Computed values

tetragonal lithium rhodium beryllium hydride (Li$_{18}$Rh$_{4}$Be$_{3}$H$_{15}$) (I4mm) / r2SCAN / ΔE$_{f}$: -0.4 eV/atom
SeO2 (P42/mbc) / B3LYP / ΔE$_{f}$: -0.6 eV/atom [observed: formation enthalpy -56.36 kcal/mol (291 K)]
Ni3Sn (P63/mmc) / RPA@r²SCAN / ΔE$_{f}$: -0.2 eV/atom [observed: formation enthalpy -93.8 kJ/mol]
orthorhombic scandium tantalum boride (ScTaB$_{4}$) (Immm) / r2SCAN / ΔE$_{f}$: -0.9 eV/atom